{"formula": "LiTl2PaSe4", "sg": "P2/m", "xc": "r²SCAN+rVV10", "lithium electric field gradient (Vzz) [×10²¹ V/m²]": 0.012, "asymmetry parameter of the electric field gradient at Li": 0.98, "abs(CQ) for Li [MHz]": 0.011, "position of the highest-frequency peak in the lithium NQR spectrum [MHz]": 0.007, "protactinium electric field gradient (Vzz) [×10²¹ V/m²]": -21.0, "asymmetry parameter of the electric field gradient at Pa": 0.95}
{"formula": "MgHgZn2Se4", "sg": "I-4", "xc": "r²SCAN", "computed band gap [eV]": 1.38}
{"formula": "C31H32BrN3O3", "sg": "P1", "xc": "r²SCAN+rVV10", "density of states effective mass for electrons [m0]": 11, "effective conduction band density of states (300 K) [cm^-3]": 9.1e+20, "energy separation to the next conduction band [eV]": 0.65, "effective mass (holes) [m0]": 4.1, "DOS effective mass m*_DOS (holes) [m0]": 7.4, "valence band effective density of states Nv at 300 K [cm^-3]": 5.1e+20}
{"formula": "Cs2TlPaF8", "sg": "I-4m2", "xc": "r²SCAN", "thallium electric field gradient (Vzz) [×10²¹ V/m²]": -1.94, "asymmetry parameter of the electric field gradient at Tl": 0.00, "protactinium electric field gradient (Vzz) [×10²¹ V/m²]": -0.45, "asymmetry parameter of the electric field gradient at Pa": 0.00, "fluorine electric field gradient (Vzz) [×10²¹ V/m²]": 5.01, "asymmetry parameter of the electric field gradient at F": 0.05}
{"formula": "Li2US3", "sg": "C2/m", "xc": "r²SCAN", "formation energy [eV per atom]": -1.69}
{"formula": "silicon tetrafluoride (SiF4)", "sg": "I-43m", "xc": "rVV10", "remark": "doubtful: two programs disagree under rVV10", "atomic volume [Å³ per atom]": 15.2, "lab value": "volume = 15.83 Å³/atom (diffraction)"}
{"formula": "W5Ge3", "sg": "I4/mcm", "xc": "r²SCAN", "per-axis rms displacement of W atoms from equilibrium at 0 K [angstrom]": 0.029, "per-axis rms displacement of Ge atoms from equilibrium at 0 K [angstrom]": 0.036}
{"formula": "TaPt2", "sg": "I4/mmm", "xc": "PBEsol", "atomic volume [Å³ per atom]": 15.9, "lab value": "TaPt2 (Cmcm): volume = 15.90 Å³/atom (diffraction)"}
{"formula": "Na2MnSnCl6", "sg": "R3", "case": "119Sn Mössbauer spectroscopy", "xc": "r²SCAN+rVV10", "Sn Mössbauer isomer shift with respect to CaSnO3 or SnO2 [mm/s]": 4.36, "Mössbauer quadrupole splitting of tin [mm/s]": -0.08, "tin electric field gradient (Vzz) [×10²¹ V/m²]": 0.92, "asymmetry parameter of the electric field gradient at Sn": 0.09}
{"formula": "TiNb2Ir3", "sg": "Cmmm", "xc": "r²SCAN", "formation energy [eV per atom]": -0.69}
{"formula": "Cs2RhClBr5", "sg": "I4mm", "xc": "HSE12s", "remark": "doubtful", "computed band gap [eV]": 0.92}
{"formula": "Sr3Pd2Sb3", "sg": "Cmcm", "xc": "r²SCAN+rVV10", "absorption cross section per unit volume of a small sphere in water from 400 to 700 nm [μm²/μm³]": 15, "absorption cross section per unit volume of a small sphere in water from 700 to 1350 nm [μm²/μm³]": 5.8}
{"formula": "Ti5Nb2Mo4", "sg": "P-1", "xc": "r²SCAN", "spectral reflectance R(λ) at 450 nm [%]": 54, "spectral reflectance R(λ) at 550 nm [%]": 59, "spectral reflectance R(λ) at 633 nm [%]": 61, "spectral reflectance R(λ) at 650 nm [%]": 62}
{"formula": "BiIn2GaS6", "sg": "P21/m", "case": "V(S) defect, on the 2e position, fractional coordinates 0.01, 0.25, 0.78", "xc": "r²SCAN+rVV10 with HSE06 band edges", "remark": "further charges may be stable", "trap level Et − Ev (2+/0) [eV]": 1.43, "trap depth Ec − Et (2+/0) [eV]": 1.29, "trap level Et − Ev (0/2-) [eV]": 2.12, "trap depth Ec − Et (0/2-) [eV]": 0.60}
{"formula": "Ga4P3As", "sg": "P3m1", "xc": "r²SCAN", "remark": "without LO-TO splitting", "highest optical phonon frequency at Γ [cm^-1]": 382}
{"formula": "Ba2Ca2Bi2S", "sg": "I4/mmm", "xc": "r²SCAN+rVV10", "density of states effective mass for electrons [m0]": 0.32, "effective conduction band density of states (300 K) [cm^-3]": 4.6e+18, "energy separation to the next conduction band [eV]": 0.67, "effective mass (holes) [m0]": 0.41, "DOS effective mass m*_DOS (holes) [m0]": 1.4, "valence band effective density of states Nv at 300 K [cm^-3]": 4.2e+19}
{"formula": "YSc5N6", "sg": "C2/m", "case": "conduction electrons", "xc": "HSE06 + SOC", "Seebeck coefficient at 600 K and a carrier concentration of 1e+18 cm⁻³ [uV/K]": -544, "Seebeck coefficient at 600 K and a carrier concentration of 1e+19 cm⁻³ [uV/K]": -347, "Seebeck coefficient at 600 K and a carrier concentration of 1e+20 cm⁻³ [uV/K]": -163, "Seebeck coefficient at 600 K and a carrier concentration of 1e+21 cm⁻³ [uV/K]": -46}
{"formula": "P4/mcc TaTe4(100) on R3m MoS2(0001)", "xc": "r²SCAN+rVV10", "minimum interfacial distance [angstrom]": 3.40, "interface dipole Δ [eV]": -0.16}
{"formula": "HfNiZn2", "sg": "F-43m", "xc": "TM", "formation energy [eV per atom]": -0.30}
{"formula": "Sr3PuN4", "sg": "Fmm2", "xc": "r²SCAN", "atomic volume [Å³ per atom]": 17.5}
{"formula": "CdAlSbTe", "sg": "R3m", "case": "hole carriers", "xc": "r²SCAN + SOC", "Seebeck coefficient at 600 K and a carrier concentration of 1e+18 cm⁻³ [uV/K]": 510, "Seebeck coefficient at 600 K and a carrier concentration of 1e+19 cm⁻³ [uV/K]": 320, "Seebeck coefficient at 600 K and a carrier concentration of 1e+20 cm⁻³ [uV/K]": 166, "Seebeck coefficient at 600 K and a carrier concentration of 1e+21 cm⁻³ [uV/K]": 59}
{"formula": "γ′-trinickel aluminide", "case": "(001) biaxial strain, ε = -1%", "xc": "AM05", "magnetic moment per atom [μB per atom]": 0.17, "lab value": "unstrained Ni3Al (Pm-3m): saturation moment per atom = 0.0563 μB (magnetization measurement)"}
{"formula": "SrScP", "sg": "P4/nmm", "xc": "r²SCAN+rVV10", "ħω_p [eV]": 1.38, "rms Fermi velocity ⟨v_F²⟩^(1/2) [×10⁵ m/s]": 2.29, "resistivity–mean free path product (ρλ) [×10⁻¹⁶ Ω m²]": 64.6, "minimum unscreened plasma frequency [eV]": 0.66, "maximum plasma frequency [eV]": 1.63, "ρ × λ (best axis) [×10⁻¹⁶ Ω m²]": 47.6}
{"formula": "ScPSe2S2", "sg": "P-1", "xc": "r²SCAN+rVV10 and r²SCAN", "Frohlich constant for electrons": 0.975, "polaron binding energy for electrons [meV]": 35, "polaron effective mass m*p (electron) [m0]": 1.1, "Frohlich coupling strength for holes": 1.10, "polaron binding energy for holes [meV]": 40, "h⁺ polaron eff. mass [m0]": 1.4}
{"formula": "MgZn4SeTe4", "sg": "Imm2", "case": "+1.2% uniaxial strain along [001]", "xc": "r²SCAN", "lattice parameter a [angstrom]": 4.289, "lattice parameter b [angstrom]": 4.292, "cell length c [angstrom]": 30.87, "mass per unit volume [g/cc]": 5.115, "mean nearest-neighbour (NN) spacing [angstrom]": 2.620, "minimum distance from Zn to its nearest neighbors [angstrom]": 2.521}
{"formula": "α-W(100) with a tetragonal V8N(100) overlayer", "xc": "r²SCAN+rVV10", "W_sep [J/m2]": 6.30, "minimum interfacial distance [angstrom]": 2.49}
{"formula": "Ca3W2N6", "sg": "I4/mmm", "case": "(101) slab, 3.8 Å slab", "xc": "LDA", "surface ionization potential [eV]": 4.65}
{"formula": "C7H9N", "sg": "C2/c", "xc": "HSE06+D3", "remark": "doubtful: two programs disagree under rVV10", "atomic volume [Å³ per atom]": 8.9, "lab value": "volume = 9.41 Å³/atom (150 K, diffraction)"}
{"formula": "BiGa2S4", "sg": "P4/nnc", "xc": "r²SCAN shifted to the HSE06 gap + SOC", "no(589 nm)": 2.94, "refractive index nc at 589 nm": 2.95}
{"formula": "Ca3GeSe4", "sg": "P4/mmm", "xc": "HSE06", "computed smallest direct gap [eV]": 1.431}
{"formula": "Ga7AlO12", "sg": "P-1", "case": "Pm(Ga) defect, Wyckoff site 2i, x = 0.28, y = 0.04, z = 0.04", "xc": "r²SCAN with HSE06 band edges", "E_ZPL (electron capture, initial charge +1) [eV]": 3.55, "reorganization energy for electron capture by the q = +1 defect [eV]": 1.14, "mean phonon energy Eph for capture of an electron by the +1 charge state [meV]": 59, "S (Huang–Rhys, lower bound) for e⁻ capture at q = +1": 19.3, "classical barrier for nonradiative electron capture in the +1 charge state [eV]": 1.26, "luminescence band maximum for radiative capture of an electron by the defect with charge +1 [eV]": 2.40}
{"formula": "La4Mg3Sn", "sg": "R-3m", "case": "119Sn Mössbauer spectroscopy", "xc": "r²SCAN", "Sn Mössbauer isomer shift with respect to CaSnO3 or SnO2 [mm/s]": 1.94, "Mössbauer quadrupole splitting of tin [mm/s]": 0.10, "tin electric field gradient (Vzz) [×10²¹ V/m²]": -1.24, "asymmetry parameter of the electric field gradient at Sn": 0.00}